{"compound": "cubic Ba₂IrO₆", "space_group": "Fm3̄m, cubic", "method": "HSE", "calculated band gap [eV]": 0.0}
{"compound": "orthorhombic NiMnSnTe₃", "space_group": "Cmcm, orthorhombic", "method": "HSE", "calculated band gap [eV]": 0.0}
{"compound": "trigonal LaYNpO₆", "space_group": "P3̄1c, trigonal", "method": "r2SCAN+U", "calculated band gap [eV]": 2.8}
{"compound": "trigonal Cr₂MoSe₄Te₂", "space_group": "P3m1, trigonal", "system": "at a pressure of 1.5 GPa", "method": "rVV10", "remark": "not the ground state; doubtful", "calculated band gap [eV]": 0.0}
{"compound": "cubic SrGeO₃", "method": "r²SCAN", "calculated band gap [eV]": 0.9, "observed": "band gap 2.7 eV (cubic perovskite)"}
{"compound": "rhombohedral InGa₆As₇", "space_group": "R3m, rhombohedral", "system": "(0001) in-plane biaxial strain of -0.8%", "method": "GW (G0W0 from r2SCAN)", "calculated band gap [eV]": 1.2}
{"compound": "monoclinic Ba₂Si₃O₈", "space_group": "P2₁, monoclinic", "method": "HSE", "calculated band gap [eV]": 6.3}
{"compound": "tetragonal Na₂ZnGe₂Se₆", "space_group": "I4/mcm, tetragonal", "method": "AM05", "calculated band gap [eV]": 1.4, "observed": "Na2ZnGe2Se6 (tetragonal): band gap 2.36 eV"}